Simulation summary

compound, space group, theory, B0 [GPa], expt.
trigonal Sr4Ru2O9, No. 150, r2SCAN, 95, -
ordered inverse spinel Mg2TiO4, -, r²SCAN+U, 160, "Mg2TiO4 (cubic inverse spinel, Fd-3m): bulk modulus = 166 GPa (powder, 300 K, high-pressure XRD)"
Sn2SiGe3, P3m1, PBEsol, 59, -
tetragonal Nb2MoO6, No. 136, r²SCAN+rVV10, 237, -
Ti2TaAl, Cmcm, r2SCAN, 142, -
orthorhombic Ca2MnCuZn2Si2, No. 59, r2SCAN, 66, -
Ti2As, I4/mmm, r2SCAN, 144, -
orthorhombic InAl3P2Sb2, No. 35, PBEsol, 64, -
tetragonal Al4GeSiTe2, No. 121, r²SCAN+rVV10, 59, -
trigonal CaAgCrF6, No. 163, r²SCAN+U, 48, -
tetragonal Hf2GaSb3, No. 115, r2SCAN, 101, -
rhombohedral ScNbC2, No. 166, r2SCAN, 235, -